{"formula": "Ba3Sc4O9 (2-1-12)", "sg": "P-31c", "xc": "DFT (r2SCAN)", "surface energy per unit area [J/m^2]": 1.15}
{"formula": "Ca3Pt2Au", "sg": "P4/mmm", "xc": "DFT (PBEsol)", "remark": "without LO-TO splitting", "top zone-centre optical mode [cm⁻¹]": 257}
{"formula": "CrIrPd2", "sg": "P4/mmm", "xc": "DFT (r2SCAN)", "total magnetic moment per atom [μB/atom]": 0.00}
{"formula": "Pd2Pt5Zn2", "sg": "C2/m", "xc": "DFT (r2SCAN)", "shortest Pd–Zn bond length [Å]": 2.66, "shortest Pt–Zn bond length [Å]": 2.67, "closest Pt–Pt contact distance [Å]": 2.72}
{"formula": "Bi3AsSe3", "sg": "P2_1/m", "xc": "HSE06+SOC", "intrinsic S at T = 300 K along the principal axis with the smallest σ [uV/K]": -72, "intrinsic S at T = 600 K along the principal axis with the smallest σ [uV/K]": 100, "intrinsic S at T = 900 K along the principal axis with the smallest σ [uV/K]": 104}
{"formula": "gamma-Ni31Si12", "xc": "vdW-DF3-opt2", "incompressibility [GPa]": 209}
{"formula": "LaAg2BiO2S2", "sg": "P4mm", "xc": "DFT (r2SCAN)", "electron Fröhlich coupling constant": 1.30, "electron polaron stabilization energy [meV]": 42, "polaron-renormalized electron effective mass [mₑ]": 0.34, "effective longitudinal optical phonon frequency [meV]": 32}
{"formula": "Ca2Ge(001) (Pnma) covered by RuAl2(001) (Fddd)", "xc": "r2SCAN+rVV10 with HSE06 band edges", "valence band offset of RuAl2 with respect to Ca2Ge [eV]": 0.181, "conduction band offset of RuAl2 with respect to Ca2Ge [eV]": 0.0804}
{"formula": "CaGeN2", "sg": "Pna2_1", "xc": "DFT (r2SCAN)", "formation energy per atom [eV atom⁻¹]": -0.78}
{"formula": "CsVS2", "sg": "C2/c", "case": "-3% uniaxial deformation along [010]", "xc": "SevenNet-l3i5 (machine-learned potential)", "remark": "without LO-TO splitting", "top zone-centre optical mode [cm⁻¹]": 451}
{"formula": "Hf4Ni3Pt", "sg": "Pmm2", "xc": "DFT (r2SCAN)", "mean atomic volume [Å3/atom]": 16.7}
{"formula": "Mn2Cd5Ga", "sg": "Pbam", "case": "keeping the Mn2Zn5Ga lattice", "xc": "MS0", "calculated E_gap [eV]": 0.00}
{"formula": "Mo3Mn8Ru", "sg": "P3m1", "xc": "DFT (r2SCAN)", "Ru-site Vzz [×10²¹ V/m²]": -1.40, "electric field gradient asymmetry η at the ruthenium nucleus": 0.15, "Ru quadrupolar coupling magnitude [MHz]": 15.5, "max. NQR freq. (Ru) [MHz]": 4.64}
{"formula": "Li4Sr2MgGe2N6", "sg": "C2/m", "xc": "hybrid DFT (HSE06)", "calculated smallest direct band-gap energy Eg,dir [eV]": 3.73}
{"formula": "Mg2CoB6", "sg": "Pbam", "xc": "DFT (r2SCAN)", "number of electrons in occupied 3d states per Co atom": 7.8, "occupied Co 3d band center relative to the Fermi level [eV]": -2.48, "number of electrons in occupied 2p states per B atom": 2.8, "occupied B 2p band center relative to the Fermi level [eV]": -4.49}
{"formula": "iridium monoboride", "sg": "P6_3/mmc", "xc": "rSCAN", "mean atomic volume [Å3/atom]": 10.5}
{"formula": "TiIrPdZn", "sg": "I-4m2", "xc": "DFT (r2SCAN)", "reflectance at a wavelength of 450 nm [%]": 53, "reflectance at a wavelength of 550 nm [%]": 53, "reflectance at a wavelength of 633 nm [%]": 53, "reflectance at a wavelength of 650 nm [%]": 53}
{"formula": "α-molybdenum ditelluride", "case": "strained +3% in shear between [11-20] and [0001]", "xc": "DD-r2SCANH", "calculated E_gap [eV]": 1.13, "experimental value": "unstrained MoTe2 (2H, P63/mmc): band gap = 1.0 eV"}
{"formula": "LiRhS2", "sg": "P-3m1", "xc": "DFT (r2SCAN)", "lattice vibrational free energy at 50 K [meV per atom]": 46, "lattice vibrational free energy at 100 K [meV per atom]": 44, "lattice vibrational free energy at 200 K [meV per atom]": 33, "lattice vibrational free energy at 298 K [meV per atom]": 13, "lattice vibrational free energy at 600 K [meV per atom]": -89, "lattice vibrational free energy at 1000 K [meV per atom]": -284}
{"formula": "YNbO2(TeO3)2", "sg": "Cmce", "xc": "DFT (r2SCAN)", "mean Bader charge on yttrium atoms [e]": 2.33, "mean Bader charge on niobium atoms [e]": 2.88, "mean Bader charge on tellurium atoms [e]": 2.41, "mean Bader charge on oxygen atoms [e]": -1.25}
{"formula": "YGaN2", "sg": "I-42d", "xc": "MACE-MPA-0 (machine-learned potential)", "formation energy per atom [eV atom⁻¹]": -0.90}
{"formula": "C16H18", "sg": "C2/c", "xc": "r2SCAN+rVV10", "electron DOS effective mass [mₑ]": 3.5, "NC (300 K) [per cm³]": 1.6e+20, "energy separation between the two lowest conduction bands [eV]": 0.00, "hole effective mass [mₑ]": 3.1, "DOS effective mass m*_DOS (holes) [mₑ]": 3.5, "valence band effective density of states Nv at 300 K [per cm³]": 1.7e+20}
{"formula": "VPSe", "sg": "Immm", "case": "on the lattice of NbPSe", "xc": "SevenNet-0 (machine-learned potential)", "lowest optical-branch frequency at the BZ center (negative for an imaginary mode) [cm⁻¹]": 82.39}
{"formula": "Ag3PtF7", "sg": "Cm", "xc": "r2SCAN+SOC", "valence-band spin splitting [meV]": 31, "CB spin splitting [meV]": 0.00}
{"formula": "NaTi2VN4", "sg": "R-3m", "case": "double counting: fixed, bands: r2scan, kelvin: 600", "xc": "r2SCAN+DMFT at 600 K with a fixed double counting", "magnetic-ion contribution to the states at the poorer edge of the DMFT gap (0 if there is no gap or a wide band sets it) [%]": 0.00}
{"formula": "La2MgMnO6", "sg": "R-3", "xc": "r2SCAN+U", "remark": "without LO-TO splitting", "top zone-centre optical mode [cm⁻¹]": 720}
{"formula": "Y6IrSe3S2", "sg": "C2/m", "xc": "DFT (r2SCAN)", "mean Bader charge on yttrium atoms [e]": 1.75, "mean Bader charge on iridium atoms [e]": -2.55, "mean Bader charge on selenium atoms [e]": -1.53, "mean Bader charge on sulfur atoms [e]": -1.68}
{"formula": "Ta3Re", "sg": "P4/mmm", "case": "spin-orbit: if heavy", "xc": "the bands' velocities (r2SCAN, with PBEsol's spin-orbit correction)", "ωp (r2SCAN + SOC correction, if any) [eV]": 6.64}
{"formula": "Fr2KTbI6", "sg": "Fm-3m", "xc": "r2SCAN+rVV10", "formation energy per atom [eV atom⁻¹]": -1.69}
{"formula": "Rb2KAu3Sb2", "sg": "R-3m", "xc": "r2SCAN+rVV10", "electron effective mass [mₑ]": 0.31}
{"formula": "half-Heusler hafnium nickel tin", "sg": "F-43m", "xc": "DFT-LDA", "isotropic shear modulus [GPa]": 88.5, "E (polycrystalline average) [GPa]": 222, "Poisson's ratio of a randomly oriented polycrystal": 0.254, "c11 [GPa]": 281, "c12 [GPa]": 84.9, "c13 [GPa]": 84.9, "experimental value": "shear modulus = 65.9 GPa (half-Heusler, isotropic polycrystal, printed as c44, RUS), Young's modulus = 161.1 GPa (half-Heusler, polycrystal, hot-pressed, RUS), Poisson's ratio = 0.223 (half-Heusler, polycrystal, hot-pressed)"}
{"formula": "Na5MnS4", "sg": "Pmmn", "xc": "DFT (r2SCAN)", "mean atomic volume [Å3/atom]": 24.2}